DFT results

Compound  Space group  System  Method  Remark  Result  experiment
hexagonal RbGa3(SeO3)2F6  P63mc  300 K  r2SCAN  -  median MFP of heat-carrying phonons 4.5 nm; median speed of heat-carrying phonons 1.8 km s⁻¹; median heat-carrier lifetime 2.6 ps  -
rhombohedral Sc8P3Te4S  R-3m  -  r2SCAN  -  number of 5p electrons per tellurium atom in filled states 4.7; tellurium 5p band centre (filled states only, Fermi level at zero) -3.86 eV; number of 3p electrons per sulfur atom in filled states 4.8; sulfur 3p band centre (filled states only, Fermi level at zero) -5.40 eV  -
tetragonal CuAuInGaTe4  I-4  -  HSE06  -  theoretical smallest direct band-gap energy Eg,dir 0.70 eV; mass per unit volume 6.56 g/cm3  -
Ta4Ir5Zn  P4/mmm  -  r2SCAN  -  bare conduction-electron plasma energy Ep 6.62 eV; smallest principal Drude plasma energy ħω_p 5.59 eV; solar energy absorption of an opaque layer 40 %; luminous transmittance of a 10 nm thick film 20 %; energy width ΔE of the hyperbolic window 0.00 eV; average interband ε₂ between 800 and 2500 nm 17  -
Ba2NiSn3  Fmmm  -  r2SCAN  metallic, and in good metals electrons carry most of the heat  bulk-to-shear modulus ratio 1.73; longitudinal sound velocity vL 3.58 km s⁻¹; sound velocity vT (shear mode) 2.05 km s⁻¹; mean sound velocity vm 2.28 km s⁻¹; TD 213 K; minimum lattice thermal conductivity 0.42 W m⁻¹ K⁻¹  -
tetragonal Ba2Ga3Al4Si  P-4m2  -  SG4  doubtful  average DOS within approximately ±0.4 eV of the Fermi level 0.242 states/eV per atom  -
Zn2Ga3  I4/mmm  -  vdW-DF-cx  -  average volume per atom 16.5 A^3/atom  -
monoclinic CuTiTe2  P21/m  -  r2SCAN  -  C44 36.2 GPa; C55 34.0 GPa; C66 30.7 GPa; C15 11.0 GPa; C25 1.7 GPa; C35 5.2 GPa  -
orthorhombic AgPd2(PO4)2  Fddd  600 K  r2SCAN  -  ω at 50% κph accumulation 50 cm⁻¹; ω at 90% κph accumulation 173 cm⁻¹  -
SeO2  P212121  -  r2SCAN and r2SCAN+rVV10  signs depend on the cell's orientation  electronic contribution to the Pockels coefficient r63 1.47 pm/V; electronic contribution to the Pockels coefficient r41 1.42 pm/V; electronic contribution to the Pockels coefficient r52 1.10 pm/V  -
monoclinic Ca2HfZrO6  P21/c  -  HSE06  -  theoretical band gap 5.86 eV  -
monoclinic Ba3Sb4O  P21/c  -  r2SCAN+rVV10  -  modulus of elasticity in shear 13.6 GPa; Young's modulus 35.5 GPa; Poisson's ratio ν 0.30; mass per unit volume 5.63 g/cm3; modulus of hydrostatic compression 29.4 GPa; elastic anisotropy index Aᵁ 0.37  -
rhombohedral Ba2PtAl  R3m  -  PBEsol  -  average DOS within approximately ±0.2 eV of the Fermi level 1.043 states/eV per atom; mean Fermi speed 2.801 10⁵ m/s  -
tetragonal CuHgTe2  I-42d  -  r2SCAN+rVV10  -  incompressibility 53 GPa  -
orthorhombic FeNi2  Immm  -  r2SCAN  -  largest site-resolved magnetic moment 3.03 Bohr magnetons; saturation magnetization 1.50 T; absolute DOS spin polarization at EF 55 %; ferromagnetic stabilization energy relative to the lowest competing magnetic order 61 meV per magnetic atom  FeNi2 (alloy, Fm-3m): saturation moment per atom 1.444 μB (2 K, SQUID)
luzonite Ga3AlAs4  -  holes  HSE06 + spin-orbit coupling  -  peak relaxation-time-normalized power factor at 300 K with S at least 100 μV K⁻¹ in absolute value 6.6 ×10¹⁰ W/(m K² s); peak relaxation-time-normalized power factor at 600 K with S at least 100 μV K⁻¹ in absolute value 28 ×10¹⁰ W/(m K² s)  -
monoclinic Ni5Pt2Cu2  C2/m  -  r2SCAN  -  Ni-3d N(EF) per eV per Ni atom 1.16; Pt-5d N(EF) per eV per Pt atom 0.65; Cu-3d N(EF) per eV per Cu atom 0.25  -
trigonal Ca6N3I2Cl  P-3m1  -  r2SCAN  -  average electron effective mass 0.63 m₀  -
MAX-phase Ti2GaC  -  neutral C vacancy, C-rich  r2SCAN  -  unrelaxed defect formation energy 3.51 eV; variation of the total magnetic moment 0.0 Bohr magnetons  -
monoclinic ZrTiVSi6  Cm  -  PBEsol  -  ΔEf -0.43 eV/atom  -
orthorhombic TaTi3Ru2Rh2Co4Al4  Fmm2  -  SCAN+rVV10  doubtful: it includes the strain energy of another functional's geometry  ΔEf -0.81 eV/atom  -
K2TaPN4  I-4  -  r2SCAN  -  me* in the ab plane 0.99 m₀; me* along c 1.1 m₀  -
GdGaF6  R-3  -  an estimate of Ce³⁺'s light (r2SCAN+U ΔSCF and a learned potential's force constants)  -  Ce(III) luminescence Stokes shift (est.) 0.14 eV; predicted full width at half maximum of each of the two Ce³⁺ emission sub-bands at 300 K 152 meV  -
Ag2ZnAlF7 weberite  -  -  r2SCAN  -  mass per unit volume 5.28 g/cm3  -
Na2UZr2Se6  C2/m  -  r2SCAN+rVV10  -  Zr quadrupolar coupling magnitude 7.75 MHz; highest NQR transition frequency for Zr 2.32 MHz  -
monoclinic Ag2HgSiSe3S  Cm  -  HSE06  -  theoretical band gap 1.22 eV  -
triclinic Ca2NiSbO6  P-1  -  r2SCAN+U  -  C44 97.7 GPa; C55 79.8 GPa; C66 64.8 GPa; C14 2.8 GPa; C15 -9.7 GPa; C16 -19.1 GPa  -
TiAlN2(001) (P4/mmm) [rock salt (100)]/YNiSb(100) (F-43m) interface  -  -  r2SCAN+rVV10  this method failed a lab check: work of separation  work of interfacial separation 2.26 J m-2  -
tetragonal MgAgBi  P4/nmm  -  PET-MAD-S 1.6 (machine-learned potential)  -  average volume per atom 23.6 A^3/atom  -
hexagonal Mo2WN  P63/mmc  -  r2SCAN+rVV10  -  average volume per atom 13.1 A^3/atom  -
rhombohedral W6Mn7  R-3m  -  r2SCAN  -  plasma energy ħω_p 1.68 eV; root-mean-square Fermi velocity 1.45 ×10⁵ m/s; ρλ 27.5 ×10⁻¹⁶ Ω m²; minimum plasma frequency 1.63 eV; plasma frequency along the direction where it is highest 1.78 eV; ρ × λ (best axis) 24.9 ×10⁻¹⁶ Ω m²  -
rhombohedral VMnCo4Ga2  R-3m  100% unlike-species pairs, R-3m ordering  r2SCAN  -  average DOS within approximately ±0.4 eV of the Fermi level 0.462 states/eV per atom; spin polarization around the Fermi energy 42.67 %; maximum spin magnetic moment on a single atom 3.300 Bohr magnetons  -